Calculated properties

monoclinic Na4GaI3Cl2 (Cm)
functional: PET-MAD-S 1.6 (machine-learned potential)
formation energy: -1.51 eV per atom

tetragonal AuHg2GaTe4 (I-42m)
functional: PBEsol
formation energy: -0.16 eV per atom

HgCd3Se3Te (P3m1)
functional: r²SCAN+rVV10
formation energy: -0.55 eV per atom

BiSnGeO5 (I41)
functional: r²SCAN+rVV10
formation energy: -1.67 eV per atom

monoclinic HfW3C2N2 (C2/m)
functional: LDA
remark: doubtful: it includes the strain energy of another functional's geometry
formation energy: -0.70 eV per atom

monoclinic Zr2TaTe6 (C2/m)
functional: OFR2
remark: doubtful: it includes the strain energy of another functional's geometry
formation energy: -0.77 eV per atom

Ba2TbReO6 (Fm-3m)
functional: r2SCAN
formation energy: -2.92 eV per atom

TiAl0.5Ga0.5 (P4/mmm), random solid solution
functional: r2SCAN
formation energy: -0.49 eV per atom

trigonal HfTa3V8 (P3m1)
functional: r2SCAN
formation energy: -0.09 eV per atom

orthorhombic Sc17GaTe9S18 (Imm2)
functional: HSEsol
formation energy: -1.82 eV per atom

monoclinic Na2CuMnF8 (C2/m)
functional: r²SCAN+U
formation energy: -2.56 eV per atom

triclinic AgInSnTe3Se (P1)
functional: WC
formation energy: -0.19 eV per atom

rhombohedral ordered Mg0.5Zn0.5S (R3m)
functional: PBEsol
formation energy: -1.11 eV per atom

Ga2CrCl8 (C2/m)
functional: r²SCAN+U+rVV10
formation energy: -1.31 eV per atom

SrTaNO2 (Ima2)
functional: optB88-vdW
remark: doubtful: it includes the strain energy of another functional's geometry
formation energy: -2.86 eV per atom

D023 ZrAl3 (I4/mmm)
functional: revPBE+D3
formation energy: -0.52 eV per atom
measured: formation enthalpy = -206 kJ/mol (at 298 K, by solution calorimetry)